| Crystal | Space group | Case | Method | Remark | top zone-centre optical mode [cm⁻¹] | observed |
|---|---|---|---|---|---|---|
| vacancy-ordered double perovskite Cs2PtBr6 | Fm-3m | - | GGA-PBEsol | without LO-TO splitting | 232 | - |
| MgAl2H8 | P-3m1 | - | r2SCAN+rVV10 | has imaginary modes; without LO-TO splitting | 2123 | - |
| LiCoN | Pmn21 | - | SevenNet-0 (machine-learned potential) | without LO-TO splitting | 500 | - |
| Y2Au2In | Cmmm | - | PET-MAD-S 1.6 (machine-learned potential) | without LO-TO splitting | 164 | - |
| Lu3GeS2 | P-3m1 | - | PET-OMAD-S (machine-learned potential) | without LO-TO splitting | 274 | - |
| TiRh2 | Cmmm | (001)-plane biaxial strain: +0.5% | PET-OMAD-S (machine-learned potential) | without LO-TO splitting | 276 | - |
| SrRu2O6 | P-31m | - | PBEsol+U | without LO-TO splitting | 651 | highest zone-centre phonon = 632.5 cm⁻¹ (layered hexagonal, Ru honeycomb, powder, 300 K, polarized Raman) |
| AgCuAl4 | P4/mcc | - | PET-MAD-S 1.6 (machine-learned potential) | without LO-TO splitting | 320 | - |
| Zr4RuCu | P4/mmm | - | GGA-PBEsol | without LO-TO splitting | 239 | - |
| Ge3Si2C | P3m1 | - | HSE06 hybrid DFT | without LO-TO splitting | 762 | - |
| Tl2TiGe3O9 | P63/m | - | r2SCAN meta-GGA | without LO-TO splitting | 940 | - |
| Rh2Sn3Pb | Fmm2 | - | HSE06 hybrid DFT | without LO-TO splitting | 222 | - |
| CuGaTeS | Cc | - | r2SCAN meta-GGA | without LO-TO splitting | 320 | - |
| Be3(PO4)2·2H2O | C2/c | - | r2SCAN meta-GGA | without LO-TO splitting | 3670 | - |
| MnIr3Al2 | P-3m1 | - | PET-OMat-S (machine-learned potential) | without LO-TO splitting | 317 | - |
| SrNiMnGe2 | I-4m2 | - | MACE-MPA-0 (machine-learned potential) | without LO-TO splitting | 236 | - |